{"compound": "ordered Cs0.5Rb0.5InI4", "space_group": "R-3", "method": "r²SCAN+rVV10", "atomic volume [A^3/atom]": 47.8}
{"compound": "Ca2LaMg3", "space_group": "P4/mmm", "method": "r2SCAN", "atomic volume [A^3/atom]": 31.5}
{"compound": "Pb2SiGe2", "space_group": "Cm", "method": "PET-OMat-S (machine-learned potential)", "atomic volume [A^3/atom]": 29.8}
{"compound": "RuAlO4", "space_group": "P2_1/c", "method": "PBEsol", "remark": "doubtful", "atomic volume [A^3/atom]": 9.7}
{"compound": "Y2NiRhO6", "space_group": "C2/m", "method": "r²SCAN+U", "atomic volume [A^3/atom]": 11.4}
{"compound": "rock-salt GaTe", "space_group": "Fm-3m", "system": "+1% uniaxial strain along [110]", "method": "r2SCAN", "atomic volume [A^3/atom]": 25.2, "experiment": "unstrained GaTe (C2/m): volume = 29.94 Å³/atom (diffraction)"}
{"compound": "CaPtZn2", "space_group": "Cmcm", "method": "r2SCAN", "atomic volume [A^3/atom]": 18.9}
{"compound": "Si2HCl5", "space_group": "P2_1/c", "system": "under uniaxial strain of +1.2% in the [001] direction", "method": "rVV10", "atomic volume [A^3/atom]": 25.6}
{"compound": "Si2Ge3C", "space_group": "Imm2", "system": "biaxial ε∥ = +1%, (001) plane", "method": "HSE06", "atomic volume [A^3/atom]": 18.1}
{"compound": "CuGaCr4Se8", "space_group": "F-43m", "method": "r2SCAN", "atomic volume [A^3/atom]": 20.6}
{"compound": "TlFeF6", "space_group": "P-31c", "method": "r²SCAN+U", "atomic volume [A^3/atom]": 13.7}
{"compound": "Co2HfGa", "space_group": "P4/mmm", "system": "biaxial ε∥ = -3%, (001) plane", "method": "r2SCAN", "atomic volume [A^3/atom]": 13.0}
{"compound": "Sr2Sc2O5", "space_group": "C2/m", "method": "r2SCAN", "atomic volume [A^3/atom]": 14.8}
{"compound": "BaFe2Al9", "space_group": "P6/mmm", "method": "r2SCAN", "atomic volume [A^3/atom]": 18.1}
{"compound": "U4Tc7Si6", "space_group": "Im-3m", "method": "r2SCAN", "atomic volume [A^3/atom]": 16.2}
{"compound": "CoPtSi4", "space_group": "P4/mmm", "method": "r2SCAN", "atomic volume [A^3/atom]": 14.1}
{"compound": "Zn2Sb2O7", "space_group": "C2/m", "method": "r2SCAN", "atomic volume [A^3/atom]": 14.3}
{"compound": "Y2HfRh2", "space_group": "P4/mbm", "method": "r2SCAN", "atomic volume [A^3/atom]": 21.6}
{"compound": "Cu3Mo2O9", "space_group": "P-1", "method": "r2SCAN", "atomic volume [A^3/atom]": 13.4, "experiment": "Cu3Mo2O9 (Pna21): volume = 13.74 Å³/atom (diffraction)"}
{"compound": "La2OS2", "space_group": "Cmc2_1", "method": "r2SCAN", "atomic volume [A^3/atom]": 23.2}
{"compound": "Hg7S5Se2", "space_group": "R3m", "method": "r2SCAN", "atomic volume [A^3/atom]": 27.0}
{"compound": "CaLa2IrO6", "space_group": "P2_1/c", "method": "r2SCAN", "atomic volume [A^3/atom]": 13.7}
{"compound": "ordered CsCd0.5Zn0.5Cl3", "space_group": "Fm-3m", "method": "r²SCAN+rVV10", "atomic volume [A^3/atom]": 26.4}
{"compound": "Ba2CeFe2O6", "space_group": "R-3m", "method": "r²SCAN+U", "atomic volume [A^3/atom]": 17.1}